DFT results

Formula; Space group; System; Functional; Remark; Result; experiment
scheelite-type bismuth(III) arsenate; -; -; DFT (r2SCAN); -; volume per atom 13 Å³/atom; volume = 12.58 Å³/atom (diffraction)
Sr2CrN3; Cmcm; -; DFT (r2SCAN); -; "4d-projected local density of states at the Fermi level per eV per strontium atom 0.17; 3d-projected local density of states at the Fermi level per eV per chromium atom 1.04; 2p-projected local density of states at the Fermi level per eV per nitrogen atom 0.17"; -
lanthanum vanadate; I4_1/a; -; DFT (r2SCAN); -; εs 18; -
MgSn(PO4)2; C2/m; holes; r2SCAN+SOC; -; "S at carrier concentration 1e+18 cm⁻³ and T = 600 K 761 μV/K; S at carrier concentration 1e+19 cm⁻³ and T = 600 K 563 μV/K; S at carrier concentration 1e+20 cm⁻³ and T = 600 K 365 μV/K; S at carrier concentration 1e+21 cm⁻³ and T = 600 K 171 μV/K"; -
MoInO4; Cmmm; -; r2SCAN+rVV10; -; volume per atom 12 Å³/atom; -
Mo5Ir; Cmmm; -; DFT-PBEsol; -; "DOS within ~0.2 eV of EF 1.134 states/eV per atom; GH 99.22 GPa; Young's modulus E in the Hill approximation 267.0 GPa; νH 0.345; longitudinal sound speed in the polycrystalline material 5.859 km/s; polycrystalline shear wave velocity 2.847 km/s"; -
yttrium trifluoride; P6_3/m; -; DFT (r2SCAN); -; "Y c-axis RMS displacement at 298 K 0.062 Å; u_rms,⊥c(Y, 298 K) 0.076 Å; F c-axis RMS displacement at 298 K 0.086 Å; u_rms,⊥c(F, 298 K) 0.092 Å"; -
SnV6O12; R-3; -; r2SCAN+U; -; vanadium site moment 1.36 μ_B; -
SrCaMg2In2; P-3m1; -; DFT (r2SCAN); -; product of resistivity and electron mean free path along the least favourable axis 25.0 ×10⁻¹⁶ Ω m²; -
IrPtSn4; P4/mmm; -; DFT (r2SCAN); -; "closest Ir–Sn contact distance 2.76 Å; closest Pt–Sn contact distance 2.79 Å"; -
P63/mmc Zr2InN(0001) on Fm-3m Ir(111); -; -; r2SCAN+rVV10; -; "interfacial work of separation 6.38 J m⁻²; shortest nearest-neighbour distance across the interface 2.57 Å; contact potential difference Φ(film) − Φ(substrate) -0.941 eV"; -
amorphous Ta0.5Y0.5O1.22N0.52 on GaN; -; -; r2SCAN with hybrid band edges; a learned potential made the glass; VBO (barrier for holes) 0.08 eV; -
MgSiAsP; Cc; Mg-site vacancy; r2SCAN with HSE06 band edges; further charges may be stable; "double acceptor level (-/2-) above Ev 0.99 eV; double acceptor level (-/2-) below Ec 0.87 eV"; -
C6H8NO3P; P2_1; -; r2SCAN+rVV10; -; "average QTAIM charge of C -0.08 e; average QTAIM charge of H 0.33 e; average QTAIM charge of P 3.69 e; average QTAIM charge of O -1.51 e; average QTAIM charge of N -1.26 e"; -
LaIrGa2; Cmcm; -; DFT-PBEsol; -; volume per atom 20 Å³/atom; -
ScHfCu2Al4; Amm2; -; DFT (r2SCAN); -; interband ε2 averaged over 800–2500 nm 34; -
V3Si2O8; Pc; -; r2SCAN+U; -; "rigidity modulus 99 GPa; Young's modulus (Y) 252 GPa"; -
calcium tungsten oxide; I4_1/a; -; WC; -; formation energy from the elements -2.8 eV atom⁻¹; formation enthalpy = -2.8419 eV/atom (scheelite, 298.15 K)
tetragonal ZnSnP2(110)/tetragonal CuGaSe2(110) heterointerface; -; -; r2SCAN+rVV10; not checked against measurements; "VBM of the film relative to the substrate -0.29 eV; CBM of the film relative to the substrate 0.43 eV"; -
Li3Y3Pd2PtSi3; Cc; -; SOGGA11; -; calculated band gap 0.8 eV; -
VRhIr6; P4/mmm; -; DFT (r2SCAN); -; "unscreened plasma frequency 6.60 eV; root-mean-square Fermi velocity 5.21 ×10⁵ m/s; electrical resistivity times electron MFP 6.44 ×10⁻¹⁶ Ω m²; minimum plasma energy ħω_p 6.18 eV; maximum Drude plasma frequency 6.79 eV; resistivity–mean free path product along the best axis 6.35 ×10⁻¹⁶ Ω m²"; -
Nb6RhAu; Pm-3; Pd substituting for Au, 1 in 4; vdW-DF2; -; DOS within ~0.4 eV of EF 1.062 states/eV per atom; -
La3MgFe8; R3m; -; DFT (r2SCAN); -; EFG tensor eigenvalue Vzz for Mg -0.03 ×10²¹ V/m²; -
SrV2O6; Pnma; -; DFT (r2SCAN); -; "per-atom electron population of the occupied V(3d) states 2.9; centroid of the occupied V 3d PDOS (E_VBM = 0) -2.94 eV; per-atom electron population of the occupied O(2p) states 4.8; centroid of the occupied O 2p PDOS (E_VBM = 0) -1.94 eV"; -
Fe5Co6Rh; Cmmm; -; DFT (r2SCAN); -; "magnetization 2.23 T; spin polarization at the Fermi level -56 %"; -
HfO2; Pca21; Mg on Hf's site next to Si on Hf's site; PBE0; the host may rearrange around Mg_Hf–Si_Hf(0); transition level (0/2-) above Ev 2.18 eV; -
K2LiScBr6; I4/m; +0.75% biaxial strain in the (001) plane; PET-OMat-S (machine-learned potential); -; "elastic strain energy 0.228 meV/atom; average in-plane stress (tensile positive) 0.158 GPa"; -
ScGeTe4; Cmc2_1; -; r2SCAN+rVV10; -; "centroid of the occupied Te 5s PDOS (EF = 0) -10.83 eV; per-atom electron population of the occupied Te(5p) states 4.2; centroid of the occupied Te 5p PDOS (EF = 0) -2.41 eV"; -
FeTi4Te8; C2/m; -; r2SCAN+rVV10; -; "elastic stiffness C11 64.7 GPa; elastic stiffness C12 32.8 GPa; elastic stiffness C13 32.0 GPa; elastic stiffness C22 88.9 GPa; elastic stiffness C23 19.9 GPa; elastic stiffness C33 92.1 GPa"; -
PtAg; Pm-3m; -; DFT-PBEsol; -; "DOS within ~0.2 eV of EF 1.199 states/eV per atom; Fermi velocity averaged over the Fermi surface 3.204 10⁵ m/s"; -
RbNaLiBi; R3m; -; r2SCAN+rVV10; -; "closest Li–Bi contact distance 2.97 Å; closest Na–Li contact distance 3.13 Å; closest Rb–Na contact distance 3.56 Å"; -
Ag3Zn2In; Pmmn; -; DFT (r2SCAN); -; "unscreened Drude plasma energy 7.63 eV; lowest principal unscreened plasma frequency 7.16 eV; lowest plasmon energy 9.07 eV; plasmonic quality factor −ε1/ε2 at 633 nm 0.78; αs (opaque sample) 21 %; visible transmittance T_vis at a film thickness of 10 nm 19 %"; -